Simulation summary

With HSE06+SOC, we obtain for free holes in BaCaZnTe3 [Cmcm, #63] a S (900 K, doping 1e+18 cm⁻³) of 620 μV K⁻¹, a S (900 K, doping 1e+19 cm⁻³) of 423 μV K⁻¹, a S (900 K, doping 1e+20 cm⁻³) of 236 μV K⁻¹ and a S (900 K, doping 1e+21 cm⁻³) of 83 μV K⁻¹.

With r²SCAN, we obtain for AgCuCdSiSe4 [I-4, #82] a shortest Si–Se distance of 2.30 Å, a shortest Cu–Se distance of 2.41 Å, a shortest Ag–Se distance of 2.63 Å and a shortest Cd–Se distance of 2.69 Å.

Calculations on a neutral S-on-Sb antisite (site 3 of 4) in a sheet of ordered Sb2S0.5Te2.5 (20-atom supercell) with HSE06 (remark: doubtful) yield a vacuum work function of 5.15 eV.

With PET-OMat-S (machine-learned potential), we obtain for CoRu2Sb [P4/mmm, #123] (remark: not the ground state) an elastic stiffness constant C44 of 99.64 GPa, a highest Γ-point phonon frequency of the simulation cell of 231.4 cm^-1, a VRH Poisson's ratio of 0.331, a polycrystalline P-wave velocity of 5.085 km/s, a transverse sound velocity v_t of the polycrystalline aggregate of 2.557 km/s and an elastic-constant Debye temperature T_D of 348.0 K.

Calculations on Ni2RhZn [Cmmm, #65] with r²SCAN yield an unscreened free-electron (Drude) plasma energy of 5.95 eV, a minimum unscreened plasma energy over polarizations of 5.21 eV, a localised surface plasmon Q factor (−ε_1/ε_2) for 633 nm light of 0.63, an absorptance averaged over the solar spectrum in the opaque limit of 29 %, a fraction of daylight transmitted by a 10-nm-thick film of 23 % and a hyperbolic bandwidth of 0.00 eV.

Calculations on Mg8AgAu2 [Immm] with r²SCAN yield an Ag 4d PDOS at E_F (states/eV/Ag atom) of 0.023 and an Au 5d PDOS at E_F (states/eV/Au atom) of 0.032.

With r²SCAN+rVV10, we obtain for C6H9N5O4 [P-1, #2] a shortest H–N distance of 1.02 Å, a shortest H–O distance of 1.05 Å, a shortest C–H distance of 1.09 Å, a shortest C–O distance of 1.22 Å and a shortest C–N distance of 1.31 Å.

Calculations on amorphous 25.8Ga2O3–47.8SnO2–26.4ZnO (mol%) with r²SCAN+rVV10 (remark: a learned potential made the glass; this method failed its lab check; its conductivities tend to be low) yield a thermal conductivity at 100 K from Allen-Feldman theory of 0.454 W/m-K, a thermal conductivity at 150 K from Allen-Feldman theory of 0.602 W/m-K, a thermal conductivity at 200 K from Allen-Feldman theory of 0.704 W/m-K, a thermal conductivity at 250 K from Allen-Feldman theory of 0.775 W/m-K, a thermal conductivity at 400 K from Allen-Feldman theory of 0.886 W/m-K and a thermal conductivity at 500 K from Allen-Feldman theory of 0.920 W/m-K.

With PET-OMat-S (machine-learned potential), we obtain for Y substituting for Ba in BaO [P42/mnm] (1 in 16) a substitutional energy of -2.10 eV.

With r²SCAN, we obtain for FeSi64 [P-43m] a ratio of bulk to shear moduli (K/G) of 1.45, a longitudinal sound velocity of 8.86 km/s, a shear-wave speed c_s of 5.31 km/s, an average sound speed v_avg of 5.87 km/s, a Debye temperature (Θ_D) of 646 K and a κ_min of 1.5 W/m-K.

With r²SCAN, we obtain for La2NiIr4Si3 [P-4m2] a ⟨V_Bader⟩(La) of 19.2 Å^3, a ⟨V_Bader⟩(Ni) of 12.1 Å^3, a ⟨V_Bader⟩(Ir) of 22.3 Å^3 and a ⟨V_Bader⟩(Si) of 11.5 Å^3.

With LDA, we obtain for zircon-type TmPO4 a rigidity modulus μ of the isotropic aggregate of 78.2 GPa, a polycrystalline elastic modulus E of 205 GPa, an isotropic transverse contraction ratio of 0.309, an elastic stiffness constant C11 of 339 GPa, an elastic stiffness constant C12 of 41.5 GPa and an elastic stiffness constant C13 of 114 GPa. In the lab, it shows a Young's modulus of 162 GPa (polycrystal, 98% dense) and a Poisson's ratio of 0.303 (polycrystal, 98% dense).